Calculated properties

At the DFT (PBE) level, Ca1 H2 O2 (No. 59) shows a mean atomic volume of 11.3 Å³ per atom. When Ca1 H2 O2 (P-3m1) is measured, the volume is 11.04 Å³/atom (diffraction). At the PET-OMAD-S (machine-learned potential) level, Pb1 Sn1 Te2 (No. 123) shows a mean atomic volume of 32.3 Å³ per atom. According to r2SCAN meta-GGA, Pt3 Sn3 Th2 Zr1 (No. 44) has a mean atomic volume of 24.7 Å³ per atom. At the WC level, titanium monosulfide (TiS) (No. 194) shows a density of states N(E) averaged over approximately EF ± 0.2 eV of 0.594 states/eV per atom and a mean Fermi velocity ⟨vF⟩ of 2.764 10⁵ m/s. At the r2SCAN+rVV10 level, β-indium(III) selenide (No. 166) shows a net magnetic moment μ of 0.00 μB/atom. According to r2SCAN+rVV10, CaICl (C2/m) has an E_form of -2.31 eV per atom. At the r2SCAN+rVV10 level, B1 Ba1 H5 S1 (No. 8) shows an E_form of -0.65 eV per atom. According to r2SCAN+rVV10, ScInAlN3 (P3m1) has a computed bandgap of 2.12 eV. According to r2SCAN meta-GGA, FeSi-type PtAl has a mean atomic volume of 14.5 Å³ per atom. According to vdW-DF3-opt2, strontium bromide iodide (SrIBr) (No. 62) has a net magnetic moment μ of 0.00 μB/atom. At the rev-vdW-DF2 level, orthorhombic GeS (Pnma) shows an exfoliation energy of 27.2 meV/Å^2. At the r2SCAN with the coupling to phonons level, Cd1 Hg1 Pt1 (No. 47) shows a Sommerfeld constant γ from r2SCAN of 2.64 mJ/(mol K²).